Simulation summary

| Compound | Space group | Case | Theory | Remark | Result | observed |
|---|---|---|---|---|---|---|
| film of hexagonal Hf3Al3C5(0001) on hexagonal CdS(10-10) | - | - | r2SCAN+rVV10 with HSE06 band edges | this method failed a lab check: a barrier's change between two metals on one substrate | n-type SBH 0.0654 eV; p-type SBH 2.13 eV | - |
| wolframite-type scandium tantalate | - | cobalt at the scandium position (CoSc) | r2SCAN with HSE06 band edges | - | zero-phonon energy for electron capture at a centre of charge 0 3.50 eV; relaxation energy E_rel (electron capture, initial charge 0) 0.74 eV; mean energy of the phonons coupled to electron capture by a center of charge 0 77 meV; lower bound on the Huang–Rhys factor S for electron capture in charge state 0 9.6; classical electron capture barrier ΔEb (initial charge 0) 2.57 eV; emission maximum assuming radiative electron capture by a center of charge 0 2.76 eV | - |
| cubic Nb6FeAl (211) surface | Pm-3, No. 200 | - | DFT-r2SCAN | - | surface energy 2.4 J m⁻² | - |
| orthorhombic Ag2GeTe3 | Cmc21, No. 36 | with the lattice vectors of Ag2SiTe3 | r2SCANh | - | calculated bandgap 0.8 eV | unstrained Ag2GeTe3 (phase not stated): band gap 0.25 eV (thermal gap, transport) |
| monoclinic AgNCO | P21/m, No. 11 | - | r2SCAN+D3(BJ) | without LO-TO splitting | highest optical phonon frequency at Γ 2245 1/cm | highest zone-centre phonon 2152 cm⁻¹ (powder, FT-IR absorption) |
| tetragonal LaTiRh2Al | I-4m2, No. 119 | - | DFT-r2SCAN | - | real dielectric function ε1(633 nm) 5.1; optical dielectric constant (imaginary part, 633 nm) 20 | - |
| cubic GdCr2Al20 | Fd-3m, No. 227 | - | DFT-r2SCAN | - | dNN(Cr–Al) 2.54 Å; Al–Al nearest-neighbor distance 2.69 Å; dNN(Gd–Al) 3.11 Å | - |
| hexagonal FeGa2Al6 | P-62m, No. 189 | - | DFT-PBEsol | - | elastic constant C13 58.84 GPa; elastic constant C33 116.4 GPa; elastic constant C44 42.46 GPa; max. atomic spin moment ms 0.443 μ_B; isotropic Poisson ratio (VRH) 0.277; longitudinal sound velocity vl (polycrystalline) 6.009 km s⁻¹ | - |
| monoclinic BaPt2BiAs | P21/m, No. 11 | - | DFT-r2SCAN | - | total DOS at the Fermi energy calculated with SOC 0.61 per eV per atom | - |
| tetragonal Hf2Si (dihafnium silicide) | I4/mcm, No. 140 | - | PBEsol + SOC | - | ωp (E ∥ a) 2.8 eV; Drude plasma energy ħω_p in the c direction 4.7 eV | - |
| tetragonal BaCaAu2In | I-4m2, No. 119 | - | DFT-r2SCAN | - | Ba 5d partial density of states at the Fermi level per eV per Ba atom 0.60; Ca 3d partial density of states at the Fermi level per eV per Ca atom 0.47; Au 5d partial density of states at the Fermi level per eV per Au atom 0.069; In 5s partial density of states at the Fermi level per eV per In atom 0.054; In 5p partial density of states at the Fermi level per eV per In atom 0.79 | - |
| orthorhombic La3FeO6 | Cmc21, No. 36 | - | DFT-r2SCAN | - | K0 123 GPa | - |